DFT results

Ge₅Si (Imm2), (100) slab, 4.0 Å slab, dangling bonds saturated with H / PBE0@PBE / calculated smallest direct gap 3.486 eV
potassium selenide (Fm-3m), using the K₂Te cell parameters / HSE06@PBE / calculated smallest direct gap 2.611 eV
perovskite cesium cadmium fluoride, +1% (001) biaxial strain / DFT-r2SCAN / calculated smallest direct gap 5.150 eV
HfPtS₄ (P2/m), +1.5% (100) biaxial strain / rVV10 / calculated smallest direct gap 0.878 eV
CaO₆PbTi₂ (Pmm2) / DFT (LDA) / calculated smallest direct gap 2.669 eV
wurtzite silicon carbide, +1.2% uniaxial strain parallel to [0001] / PBE0@PBE / calculated smallest direct gap 5.816 eV [experiment: unstrained SiC (3C, F-43m): smallest direct gap = 5.8 eV (X5v-X1c critical point transition, assigned with band calculation, reflectivity)]
Mg₃PbSe₄ (P-43m) / DFT-PBEsol / calculated smallest direct gap 1.788 eV
cesium silver antimony chloride double perovskite, +3.6% (111) biaxial strain / WC / calculated smallest direct gap 2.091 eV
ordered In₀.₅Ga₀.₅N (P3m1), [0001], [1-100] shear strain component = +3.6% / DFT-PBEsol / calculated smallest direct gap 0.285 eV [experiment: In0.5Ga0.5N (alloy, wurtzite, P63mc): band gap = 1.75 eV (film, 295 K, optical absorption)]
ordered Cd₀.₇₅Zn₀.₂₅Se₀.₅Te₀.₅ (Cm) / HSE06@PBE / calculated smallest direct gap 1.182 eV
ordered MgS₀.₅Se₀.₅ (P3m1), P = 2 GPa / HSE06@PBE / calculated smallest direct gap 3.847 eV
rock salt lithium fluoride, -2% (111) biaxial strain / PBEsol0 / calculated smallest direct gap 12.36 eV [experiment: unstrained LiF (Fm-3m): band gap = 13.6 eV (direct, at zone centre)]
GaN₃Sc₂ (Immm) / mBJ / calculated smallest direct gap 2.654 eV
SiGe (P3m1) / HSE06@PBE / calculated smallest direct gap 0.991 eV
cubic lithium antimonide / DFT (LDA) / calculated smallest direct gap 2.680 eV [experiment: Li3Sb (Fm-3m): smallest direct gap = 3.1 eV (film, optical)]
zinc oxide (F-43m), +1.2% uniaxial strain parallel to [110] / HSE06@PBE / calculated smallest direct gap 2.424 eV [experiment: unstrained ZnO (zinc blende, F-43m): band gap = 3.27 eV]
BGaP₂ (P3m1) / PBE+D3(BJ)+SOC / calculated smallest direct gap 0.995 eV
fergusonite lanthanum niobate (C2/c) / HSEsol / calculated smallest direct gap 5.288 eV [experiment: band gap = 4.35 eV (monoclinic fergusonite, powder, UV-vis diffuse reflectance)]
6R-PbI2 (R-3m), sheet, 1 layer / HSE06@PBE / calculated smallest direct gap 3.590 eV [experiment: PbI2 (P63mc): optical gap = 2.58 eV (nanostructure, 3 layers, 3 nm, 4 K, exciton photoluminescence peak wavelength)]
ordered Sc₀.₆In₀.₄N (C2/m) / rev-vdW-DF2 / calculated smallest direct gap 1.364 eV
cubic perovskite CsCdBr3 (Pm-3m) / PW91 / calculated smallest direct gap 1.012 eV [experiment: CsCdBr3 (P63/mmc): optical gap = 4.1 eV (experimental value quoted from earlier work)]
F₃O₄PSn₃ (R3) / HSE06@PBE / calculated smallest direct gap 5.022 eV [experiment: optical gap = 4.31 eV (at room temperature, by diffuse reflectance, on a powder)]
AsNaSn (P6₃mc) / GW (G₀W₀@PBE) / calculated smallest direct gap 0.945 eV [experiment: smallest direct gap = 0.76 eV (powder, diffuse reflectance)]
galena (PbS) (Fm-3m), at 2 GPa / WC (remark: doubtful: the gap is so narrow that the bands may be crossed or inverted) / calculated smallest direct gap 0.065 eV [experiment: PbS (rocksalt, Fm-3m) at ambient pressure: smallest direct gap = 0.41 eV (300 K, direct)]